Simulation summary

Crystal  Symmetry  System  Method  Remark  Result  observed
Pb5Tl2Rh3Cs2  P-62m, hexagonal  -  DFT (r2SCAN)  -  volume 29.3 Å³ per atom  -
MnMgO3  R-3, rhombohedral  -  PBE+U  -  largest spin moment on one atom 3.046 μB  ordered moment = 2.527 μB (for Mn, 3 K, powder neutron diffraction)
monoclinic Cu2SiS3  -  compare: mixture  RPBE  -  band gap in RPBE 0.97 eV  band gap = 2.56 eV (powder)
BaSrBi2O6  Cm  -  hybrid DFT (HSE06)  -  theoretical least direct gap 2.08 eV; density 7.68 g/cm³; energy above competing phases 20 meV/atom  -
AuRbF4  I4/mcm, tetragonal  -  DFT (r2SCAN)  -  density 5.23 g/cm³; energy above competing phases -117 meV/atom; cohesive energy 3.24 eV/atom  density = 5.25 g/cm³ (KBrF4 type, powder, X-ray density)
NbTaCN  P3m1, trigonal  -  DFT (PBEsol)  -  resistivity times mean free path, ρλ (in the basal plane) 13.06 10⁻¹⁶ Ω m²; resistivity times mean free path, ρλ (along c) 8.448 10⁻¹⁶ Ω m²  -
PdNa2C2  P4/mmm, tetragonal  -  hybrid DFT (HSE06)  -  theoretical band gap 0.00 eV  PdNa2C2 (P-3m1): smallest direct gap = 2.09 eV (powder, diffuse reflectance)
NpHS  P-6m2  -  DFT (r2SCAN)  -  net magnetic moment 0.00 μB per atom  -
WHfLi2O6  R3, rhombohedral  -  DFT (r2SCAN)  -  static dielectric constant 35.7  -
WZn3N4  Pmn2_1, orthorhombic  -  DFT (r2SCAN)  -  formation energy -0.42 eV per atom  -
monoclinic InSe  C2/m  -  r2SCAN+rVV10  -  mean mass of the heavier carrier 0.34 mₑ  -
Au3SeBr  R3m  -  hybrid DFT (HSE06)  -  theoretical least direct gap 3.10 eV  -
Ga2AgTi  P4/mmm, tetragonal  -  DFT (PBEsol)  -  lowest optical phonon at the zone centre (negative if imaginary) 110.6 cm⁻¹; resistivity from phonons at 300 K (in the basal plane) 17.61 μΩ cm; resistivity from phonons at 300 K (along c) 10.79 μΩ cm; electron-phonon coupling constant λ 0.225; electrons' mean free path at 300 K 10.62 nm  -
rock-salt HfN  Fm-3m, cubic  wavelength: 633, thickness: 10  DFT (r2SCAN)  -  least plasma energy over polarisations 9.33 eV; width of the clear window above the lowest plasmon 0.13 eV; reflectance at 633 nm 96 %; plasmonic quality −ε1/ε2 at 633 nm 10.89; lightness L* 97; redness a* -1  -
Ni3Ru3WTi  Pmm2, orthorhombic  -  DFT-LDA  doubtful: it includes the strain energy of another functional's geometry  formation energy -0.18 eV per atom  -
EuZrS3  Pnma  -  r2SCAN+U, with Eu²⁺ and U = 5 eV  -  band gap with the 4f electrons by r2SCAN+U 1.07 eV  -
CaK2P4O12  I-4, tetragonal  -  DFT (r2SCAN)  -  density 2.64 g/cm³; energy above competing phases 41 meV/atom; cohesive energy 5.24 eV/atom  -
3C-SiC  F-43m  +1% uniaxial strain along [110]  PBE+D3(BJ)  -  volume 10.3 Å³ per atom  unstrained SiC (F-43m): volume = 10.35 Å³/atom (diffraction)
Cs2Si2S5  R3, rhombohedral  -  r2SCAN+rVV10  -  density 2.81 g/cm³; energy above competing phases 46 meV/atom; cohesive energy 4.11 eV/atom  -
RuLuSr2O6 double perovskite  -  -  DFT (r2SCAN)  -  density 6.81 g/cm³; energy above competing phases -43 meV/atom; cohesive energy 5.87 eV/atom  -
Cu4La2Ba2O9  P4mm, tetragonal  -  DFT (r2SCAN)  -  density 6.59 g/cm³; energy above competing phases 38 meV/atom; cohesive energy 5.24 eV/atom; states at Fermi level 0.11 per eV per atom  -
GaCaN  P4/nmm, tetragonal  -  DFT (PBEsol)  -  volume 15.5 Å³ per atom  volume = 16.05 Å³/atom (diffraction)
CaIrP  I41md  -  DFT (r2SCAN)  -  net magnetic moment 0.00 μB per atom  -
half-Heusler NiTiGe  F-43m, cubic  at 3 GPa  DFT (r2SCAN)  -  volume 14.5 Å³ per atom  -
BeZnS2  P3m1  -  PBEsol on HSE06 bands+SOC  -  electron mobility at 300 K (mean over directions) 77.39 cm²/(V s); electron mobility at 300 K (in the basal plane) 81.57 cm²/(V s); electron mobility at 300 K (along c) 69.04 cm²/(V s); electron mobility at 300 K (along the stress) 69.04 cm²/(V s); electron mobility at 300 K (across the stress, on average) 81.57 cm²/(V s); hole mobility at 300 K (mean over directions) 52.63 cm²/(V s)  -
ZrNCl  P4/nmm, tetragonal  -  r2SCAN+D4 with independent particles and r2SCAN+D4's gap, where absorption reaches 1 per μm  by direct transitions alone, 0.34 eV above the indirect gap  photon energy at which absorption reaches 1 per μm 3.00 eV  -
sulvanite Cu3NbSe4  P-43m  -  strained cells' levels (r2SCAN, without spin-orbit coupling)  -  electrons' deformation potential 2.4 eV  -
FeCoBa2O5  Pma2, orthorhombic  -  DFT (r2SCAN)  -  formation energy -2.14 eV per atom  -
Na2TeI6  P-31c, trigonal  -  hybrid DFT (HSE06)  -  theoretical least direct gap 2.69 eV  -
K2PdAs2  Cmcm  -  DFT (r2SCAN)  -  energy above competing phases -75 meV/atom  -
AgNa3O2  Ibam, orthorhombic  -  DFT (PBE)  -  density 3.81 g/cm³; energy above competing phases -27 meV/atom; cohesive energy 3.04 eV/atom  -
AuLiCl2  R-3m, rhombohedral  -  PBEsol, on the structure from HSE06+D3  -  electronic permittivity in PBEsol 4.33  -